{"formula": "Cs₂TiBr₄I₂", "sg": "Immm, no. 71", "xc": "PBEsol", "calculated band gap [eV]": 1.0, "expt.": "Cs2TiBr4I2 (phase not stated): band gap = 1.38 eV"}
{"formula": "TeSe", "sg": "P1, no. 1", "case": "uniaxial strain ε = -1% along [100]", "xc": "revPBE0", "remark": "doubtful: the step to a band edge, which was taken from another method's bands, may not hold here", "calculated band gap [eV]": 1.8, "expt.": "unstrained Se0.5Te0.5 (alloy, P3121): optical gap = 0.75 eV (approximate, nominal composition, optical absorption)"}
{"formula": "In₇Sn₂", "sg": "P3̄1m, no. 162", "case": "(112̄0)-plane biaxial strain: -0.8%", "xc": "r2SCAN", "calculated band gap [eV]": 0.0}
{"formula": "Pd₂InSi", "sg": "Pmmn, no. 59", "xc": "r2SCAN", "calculated band gap [eV]": 0.0}
{"formula": "NaLiPbF₆", "sg": "P3̄1c, no. 163", "xc": "r2SCAN", "calculated band gap [eV]": 4.2}
{"formula": "NiIrTe₆", "sg": "R3̄, no. 148", "xc": "r2SCAN", "calculated band gap [eV]": 0.0}
{"formula": "Ruddlesden-Popper Ba₂SnO₄", "sg": "I4/mmm, no. 139", "xc": "GW (G₀W₀@HSE06)", "calculated band gap [eV]": 5.3}
{"formula": "RhAs", "sg": "Pnma", "xc": "r²SCAN+rVV10", "calculated band gap [eV]": 0.0, "expt.": "band gap = 0 eV (B31, a metal, no gap)"}
{"formula": "Rb₂CuCl₄", "sg": "Cmce, no. 64", "xc": "HSEsol", "calculated band gap [eV]": 2.5}
{"formula": "Cd5HgS4Se2", "sg": "P3m1", "xc": "rev-vdW-DF2", "calculated band gap [eV]": 0.3}
{"formula": "CsHgCl₂", "sg": "I4/mmm, no. 139", "xc": "HSE06", "calculated band gap [eV]": 0.1}
{"formula": "Zn3BeSe4", "sg": "I-42m", "xc": "an optimally tuned hybrid with spin-orbit coupling", "calculated band gap [eV]": 3.5}
{"formula": "Cu₄ScInAl₂S₄Se₄", "sg": "C2, no. 5", "xc": "r2SCAN", "calculated band gap [eV]": 1.3}
{"formula": "Ti₂Ta₂O₉", "sg": "Cmmm, no. 65", "xc": "r2SCAN", "calculated band gap [eV]": 2.0}
{"formula": "Sr₂ZrO₄", "sg": "Pbam, no. 55", "xc": "GW (G₀W₀@r²SCAN)", "calculated band gap [eV]": 5.7}
{"formula": "BiSc₂NbO₈", "sg": "Cmmm, no. 65", "xc": "HSE06", "calculated band gap [eV]": 1.9}
{"formula": "Ta2Cr2MoFe", "sg": "C2/m", "xc": "MS1", "calculated band gap [eV]": 0.0}
{"formula": "K₄HfSe₄", "sg": "P4₂/nmc, no. 137", "xc": "HSE06", "calculated band gap [eV]": 3.7}
{"formula": "Mg2Cd3AgCu2", "sg": "C222", "xc": "AM05", "calculated band gap [eV]": 0.0}
{"formula": "Re₂MoS₅Se", "sg": "Cm, no. 8", "xc": "HISS", "calculated band gap [eV]": 1.0}
{"formula": "TbDyAg₂S₄", "sg": "Cmm2, no. 35", "xc": "HSE06", "remark": "4f levels left out", "calculated band gap [eV]": 2.2}
{"formula": "MnGeN₂", "sg": "Pna2₁, no. 33", "xc": "HSE06", "calculated band gap [eV]": 2.8, "expt.": "band gap = 2.5 eV (powder, diffuse reflectance)"}
{"formula": "EuYbH₂Br₂", "sg": "P4mm, no. 99", "xc": "HSE06", "calculated band gap [eV]": 2.5}
{"formula": "K₂LiTiAs₂", "sg": "Ibam, no. 72", "xc": "HSE06", "calculated band gap [eV]": 1.7}
{"formula": "FrRu₂O₈", "sg": "R3̄m, no. 166", "xc": "HSE06", "calculated band gap [eV]": 0.0}
{"formula": "SrPtZn", "sg": "P6₃/mmc, no. 194", "case": "fixed BaPtZn cell", "xc": "HSE06", "calculated band gap [eV]": 0.0}
{"formula": "CuInSiS₄", "sg": "I4̄, no. 82", "xc": "an optimally tuned hybrid with spin-orbit coupling", "calculated band gap [eV]": 3.1}
{"formula": "Zr₈Ge₇MoO₃₂", "sg": "I4̄, no. 82", "xc": "HSE06", "calculated band gap [eV]": 2.9}
{"formula": "ScCu₂GeP", "sg": "I4mm, no. 107", "xc": "HSE06", "calculated band gap [eV]": 0.0}
{"formula": "ordered CdSe₀.₂S₀.₈", "sg": "Cmc2₁, no. 36", "xc": "r²SCAN+rVV10", "calculated band gap [eV]": 1.5}
{"formula": "Yb2Co2SiC", "sg": "Immm", "xc": "HSE06", "calculated band gap [eV]": 0.0}
{"formula": "Th2TiN4", "sg": "Cmce", "xc": "HSE06", "calculated band gap [eV]": 1.2}